Simulation summary

We ran HSE06 on an Al(Y)-Al(Y) pair in cubic Y₂O₃ (remark: the host may rearrange around Al_Y–Al_Y(+2)) and found that its charge-state transition level (2+/+) referenced to the VBM is 0.79 eV and its charge-state transition level (2+/+) under the CBM is 4.87 eV.

When the (111) surface of PrFeOS2 in Pbcm is calculated with r²SCAN (remark: may be polar), the surface energy γ is 1.0 J/m2.

When AlLuO₃ in P2₁/m, monoclinic is calculated with PBEsol, the V/N is 13 Å³ per atom.

When Al₅Si in Cm, monoclinic is calculated with r²SCAN, the spectral width of the hyperbolic regime is 0.00 eV and the avg. Im ε_inter for λ from 800 to 2500 nm is 116.

We ran r2SCAN+D3(BJ) on a free-standing 2D crystal of ZrHf₃S₄Te₄ in Pm, monoclinic (1L nanosheet) and found that its cleaving energy is 0.3 J/m2.

When YTeSe in Immm, orthorhombic is calculated with r2SCAN+rVV10, the volume-specific absorption cross-section σ_abs/V of a small sphere in H₂O (400–700 nm) is 14 μm²/μm³ and the volume-specific absorption cross-section σ_abs/V of a small sphere in H₂O (700–1350 nm) is 2.1 μm²/μm³.

Measurements on C5H7N3O3 (P21/c) find a volume of 9.42 Å³/atom (90 K, diffraction). We ran rVV10 on C₅H₇N₃O₃ in P2₁/c, monoclinic and found that its V/N is 9 Å³ per atom.

When Zn₃Nb₂Ti₃ in Immm, orthorhombic is calculated with r²SCAN, the formation enthalpy is -0.1 eV/atom.